Simulation summary

crystal & symmetry & theory & result & experiment \\
\hline
Nb$_6$WAl & #38 & DFT (r2SCAN) & V$_{zz}$ at the W nucleus -8.30 ×10²¹ V/m²; EFG asymmetry parameter η at the W site 0.02; V$_{zz}$ at the Al nucleus 0.49 ×10²¹ V/m²; EFG asymmetry parameter η at the Al site 0.51; absolute value of the nuclear quadrupole coupling constant of aluminum 1.74 MHz; highest zero-field quadrupole resonance frequency of the Al nuclei 0.499 MHz & - \\
PuPd$_2$Au$_4$ & #139 & DFT (r2SCAN) & V$_{zz}$ at the Pd nucleus -3.55 ×10²¹ V/m²; EFG asymmetry parameter η at the Pd site 0.00; absolute value of the nuclear quadrupole coupling constant of palladium 56.6 MHz; highest zero-field quadrupole resonance frequency of the Pd nuclei 17.0 MHz & - \\
VW$_5$Cr$_4$ & #123 & DFT (r2SCAN) & V$_{zz}$ at the V nucleus 1.31 ×10²¹ V/m²; EFG asymmetry parameter η at the V site 0.00; absolute value of the nuclear quadrupole coupling constant of vanadium 1.65 MHz; highest zero-field quadrupole resonance frequency of the V nuclei 0.354 MHz & - \\
C10H8CaCuO11 & C2/c & r²SCAN+rVV10 & V$_{zz}$ at the Ca nucleus -2.30 ×10²¹ V/m²; EFG asymmetry parameter η at the Ca site 0.33; absolute value of the nuclear quadrupole coupling constant of calcium 2.27 MHz; highest zero-field quadrupole resonance frequency of the Ca nuclei 0.480 MHz; V$_{zz}$ at the Cu nucleus -15.5 ×10²¹ V/m²; EFG asymmetry parameter η at the Cu site 0.37 & - \\
Mo$_3$RhB$_3$ & #63 & DFT (r2SCAN) & V$_{zz}$ at the Rh nucleus 0.67 ×10²¹ V/m²; EFG asymmetry parameter η at the Rh site 0.41 & - \\
TaPd$_2$ & #71 & DFT (r2SCAN) & V$_{zz}$ at the Ta nucleus -4.69 ×10²¹ V/m²; EFG asymmetry parameter η at the Ta site 0.48; absolute value of the nuclear quadrupole coupling constant of tantalum 359 MHz; highest zero-field quadrupole resonance frequency of the Ta nuclei 75.1 MHz & - \\
La$_2$CuSbS$_6$ & #14 & DFT (r2SCAN) & V$_{zz}$ at the La nucleus -5.75 ×10²¹ V/m²; EFG asymmetry parameter η at the La site 0.47; absolute value of the nuclear quadrupole coupling constant of lanthanum 28.6 MHz; highest zero-field quadrupole resonance frequency of the La nuclei 6.00 MHz; V$_{zz}$ at the Cu nucleus 1.81 ×10²¹ V/m²; EFG asymmetry parameter η at the Cu site 0.62 & - \\
Sr$_2$AgMoO$_6$ & #14 & DFT (r2SCAN) & V$_{zz}$ at the Mo nucleus 7.19 ×10²¹ V/m²; EFG asymmetry parameter η at the Mo site 0.20; absolute value of the nuclear quadrupole coupling constant of molybdenum 3.82 MHz; highest zero-field quadrupole resonance frequency of the Mo nuclei 1.14 MHz & - \\
TlCdI$_3$ & #62 & r²SCAN+rVV10 & V$_{zz}$ at the Tl nucleus -1.19 ×10²¹ V/m²; EFG asymmetry parameter η at the Tl site 0.09; V$_{zz}$ at the Cd nucleus -2.62 ×10²¹ V/m²; EFG asymmetry parameter η at the Cd site 0.63 & - \\
SrCu$_2$Al$_5$ & #71 & DFT (r2SCAN) & V$_{zz}$ at the Sr nucleus 4.68 ×10²¹ V/m²; EFG asymmetry parameter η at the Sr site 0.02; absolute value of the nuclear quadrupole coupling constant of strontium 34.5 MHz; highest zero-field quadrupole resonance frequency of the Sr nuclei 5.76 MHz; V$_{zz}$ at the Cu nucleus 0.51 ×10²¹ V/m²; EFG asymmetry parameter η at the Cu site 0.02 & - \\
TiAgAl$_2$ & #123 & DFT (r2SCAN) & V$_{zz}$ at the Al nucleus 2.34 ×10²¹ V/m²; EFG asymmetry parameter η at the Al site 0.01; absolute value of the nuclear quadrupole coupling constant of aluminum 8.29 MHz; highest zero-field quadrupole resonance frequency of the Al nuclei 2.49 MHz & - \\
SrAlGe & P63/mmc & DFT (r2SCAN) & V$_{zz}$ at the Al nucleus 0.54 ×10²¹ V/m²; EFG asymmetry parameter η at the Al site 0.00; absolute value of the nuclear quadrupole coupling constant of aluminum 1.90 MHz; highest zero-field quadrupole resonance frequency of the Al nuclei 0.570 MHz; V$_{zz}$ at the Ge nucleus 0.05 ×10²¹ V/m²; EFG asymmetry parameter η at the Ge site 0.00 & - \\
CoAuF$_5$ & #15 & r²SCAN+U & V$_{zz}$ at the Co nucleus 9.11 ×10²¹ V/m²; EFG asymmetry parameter η at the Co site 0.40; absolute value of the nuclear quadrupole coupling constant of cobalt 92.5 MHz; highest zero-field quadrupole resonance frequency of the Co nuclei 19.5 MHz & - \\
C12H14CdI2N2 & C2/c & r²SCAN+rVV10 & V$_{zz}$ at the I nucleus 30.4 ×10²¹ V/m²; EFG asymmetry parameter η at the I site 0.24; absolute value of the nuclear quadrupole coupling constant of iodine 506 MHz; highest zero-field quadrupole resonance frequency of the I nuclei 150 MHz & - \\
Fe4CoNi & C2/m & DFT (r2SCAN) & V$_{zz}$ at the Co nucleus 0.97 ×10²¹ V/m²; EFG asymmetry parameter η at the Co site 0.12; absolute value of the nuclear quadrupole coupling constant of cobalt 9.86 MHz; highest zero-field quadrupole resonance frequency of the Co nuclei 2.11 MHz; V$_{zz}$ at the Ni nucleus 1.83 ×10²¹ V/m²; EFG asymmetry parameter η at the Ni site 0.27 & - \\
C$_{18}$H$_{14}$ClNO$_3$ & #4 & r²SCAN+rVV10 & V$_{zz}$ at the N nucleus -7.49 ×10²¹ V/m²; EFG asymmetry parameter η at the N site 0.11; absolute value of the nuclear quadrupole coupling constant of nitrogen 3.70 MHz; highest zero-field quadrupole resonance frequency of the N nuclei 2.88 MHz; V$_{zz}$ at the Cl nucleus 35.4 ×10²¹ V/m²; EFG asymmetry parameter η at the Cl site 0.15 & - \\
CuHgNiF$_6$ & #102 & r²SCAN+U & V$_{zz}$ at the Cu nucleus 30.0 ×10²¹ V/m²; EFG asymmetry parameter η at the Cu site 0.13; absolute value of the nuclear quadrupole coupling constant of copper 159 MHz; highest zero-field quadrupole resonance frequency of the Cu nuclei 79.9 MHz; V$_{zz}$ at the Ni nucleus -4.68 ×10²¹ V/m²; EFG asymmetry parameter η at the Ni site 0.01 & - \\
La$_2$TiRh$_3$As$_4$ & #115 & DFT (r2SCAN) & V$_{zz}$ at the La nucleus 0.84 ×10²¹ V/m²; EFG asymmetry parameter η at the La site 0.33; absolute value of the nuclear quadrupole coupling constant of lanthanum 4.20 MHz; highest zero-field quadrupole resonance frequency of the La nuclei 0.889 MHz; V$_{zz}$ at the Ti nucleus 1.23 ×10²¹ V/m²; EFG asymmetry parameter η at the Ti site 0.00 & - \\
Tl$_2$AtBr & #166 & r²SCAN+rVV10 & V$_{zz}$ at the Tl nucleus 0.64 ×10²¹ V/m²; EFG asymmetry parameter η at the Tl site 0.00; V$_{zz}$ at the At nucleus 5.56 ×10²¹ V/m²; EFG asymmetry parameter η at the At site 0.00; V$_{zz}$ at the Br nucleus -2.53 ×10²¹ V/m²; EFG asymmetry parameter η at the Br site 0.00 & - \\
La$_5$PdAg$_4$ & #123 & DFT (r2SCAN) & V$_{zz}$ at the Pd nucleus -0.67 ×10²¹ V/m²; EFG asymmetry parameter η at the Pd site 0.00; absolute value of the nuclear quadrupole coupling constant of palladium 10.7 MHz; highest zero-field quadrupole resonance frequency of the Pd nuclei 3.22 MHz & - \\
Mg$_4$Au$_5$Bi & #123 & DFT (r2SCAN) & V$_{zz}$ at the Bi nucleus 15.0 ×10²¹ V/m²; EFG asymmetry parameter η at the Bi site 0.00; absolute value of the nuclear quadrupole coupling constant of bismuth 153 MHz; highest zero-field quadrupole resonance frequency of the Bi nuclei 25.5 MHz & - \\
body-centered tetragonal ZnO & - & DFT (r2SCAN) & V$_{zz}$ at the Zn nucleus 4.62 ×10²¹ V/m²; EFG asymmetry parameter η at the Zn site 0.18; absolute value of the nuclear quadrupole coupling constant of zinc 13.6 MHz; highest zero-field quadrupole resonance frequency of the Zn nuclei 4.06 MHz; V$_{zz}$ at the O nucleus -1.35 ×10²¹ V/m²; EFG asymmetry parameter η at the O site 0.64 & ZnO (P63mc): quadrupole coupling 2.406 MHz (for Zn, for ⁶⁷Zn, at 296 K, by nuclear magnetic resonance, on a single crystal) \\
La$_2$Ti$_2$O$_7$ & #12 & DFT (r2SCAN) & V$_{zz}$ at the La nucleus -15.9 ×10²¹ V/m²; EFG asymmetry parameter η at the La site 0.88; absolute value of the nuclear quadrupole coupling constant of lanthanum 79.2 MHz; highest zero-field quadrupole resonance frequency of the La nuclei 15.6 MHz; V$_{zz}$ at the Ti nucleus 2.55 ×10²¹ V/m²; EFG asymmetry parameter η at the Ti site 0.52 & - \\
tetragonal Ga$_2$LaPtRu & P4/nmm & DFT (r2SCAN) & V$_{zz}$ at the La nucleus -2.09 ×10²¹ V/m²; EFG asymmetry parameter η at the La site 0.00; absolute value of the nuclear quadrupole coupling constant of lanthanum 10.4 MHz; highest zero-field quadrupole resonance frequency of the La nuclei 2.24 MHz; V$_{zz}$ at the Ru nucleus 16.1 ×10²¹ V/m²; EFG asymmetry parameter η at the Ru site 0.00 & - \\
BaInGe & #156 & DFT (r2SCAN) & V$_{zz}$ at the Ba nucleus 2.55 ×10²¹ V/m²; EFG asymmetry parameter η at the Ba site 0.00; absolute value of the nuclear quadrupole coupling constant of barium 14.5 MHz; highest zero-field quadrupole resonance frequency of the Ba nuclei 7.27 MHz; V$_{zz}$ at the In nucleus -0.18 ×10²¹ V/m²; EFG asymmetry parameter η at the In site 0.00 & - \\
Ac$_2$Sn$_2$O$_7$ & #227 & DFT (r2SCAN) & V$_{zz}$ at the Ac nucleus -34.5 ×10²¹ V/m²; EFG asymmetry parameter η at the Ac site 0.00; V$_{zz}$ at the Sn nucleus 3.36 ×10²¹ V/m²; EFG asymmetry parameter η at the Sn site 0.00 & - \\
MgCoIn$_2$ & #63 & DFT (r2SCAN) & V$_{zz}$ at the Mg nucleus 1.48 ×10²¹ V/m²; EFG asymmetry parameter η at the Mg site 0.93; absolute value of the nuclear quadrupole coupling constant of magnesium 7.13 MHz; highest zero-field quadrupole resonance frequency of the Mg nuclei 1.91 MHz; V$_{zz}$ at the Co nucleus -2.81 ×10²¹ V/m²; EFG asymmetry parameter η at the Co site 0.71 & - \\
YSc$_2$Cu$_4$Si$_4$ & #71 & DFT (r2SCAN) & V$_{zz}$ at the Cu nucleus -1.38 ×10²¹ V/m²; EFG asymmetry parameter η at the Cu site 0.71; absolute value of the nuclear quadrupole coupling constant of copper 7.35 MHz; highest zero-field quadrupole resonance frequency of the Cu nuclei 3.98 MHz & - \\
Y2Ga3Sn & Pmm2 & DFT (r2SCAN) & V$_{zz}$ at the Sn nucleus -6.59 ×10²¹ V/m²; EFG asymmetry parameter η at the Sn site 0.20 & - \\
Pd$_4$Cu$_3$Bi & #123 & DFT (r2SCAN) & V$_{zz}$ at the Pd nucleus -4.21 ×10²¹ V/m²; EFG asymmetry parameter η at the Pd site 0.60; absolute value of the nuclear quadrupole coupling constant of palladium 67.1 MHz; highest zero-field quadrupole resonance frequency of the Pd nuclei 19.0 MHz; V$_{zz}$ at the Bi nucleus -16.5 ×10²¹ V/m²; EFG asymmetry parameter η at the Bi site 0.00 & - \\
BaPdPt$_2$In$_4$ & #166 & DFT (r2SCAN) & V$_{zz}$ at the Ba nucleus 1.39 ×10²¹ V/m²; EFG asymmetry parameter η at the Ba site 0.00; absolute value of the nuclear quadrupole coupling constant of barium 7.92 MHz; highest zero-field quadrupole resonance frequency of the Ba nuclei 3.96 MHz; EFG asymmetry parameter η at the Pd site 0.00 & - \\
Cs2PoBr4Cl2 & I4/mmm & r²SCAN+rVV10 & V$_{zz}$ at the Cs nucleus -0.65 ×10²¹ V/m²; EFG asymmetry parameter η at the Cs site 0.00; absolute value of the nuclear quadrupole coupling constant of cesium 0.054 MHz; highest zero-field quadrupole resonance frequency of the Cs nuclei 0.012 MHz; V$_{zz}$ at the Po nucleus 18.9 ×10²¹ V/m²; EFG asymmetry parameter η at the Po site 0.00 & - \\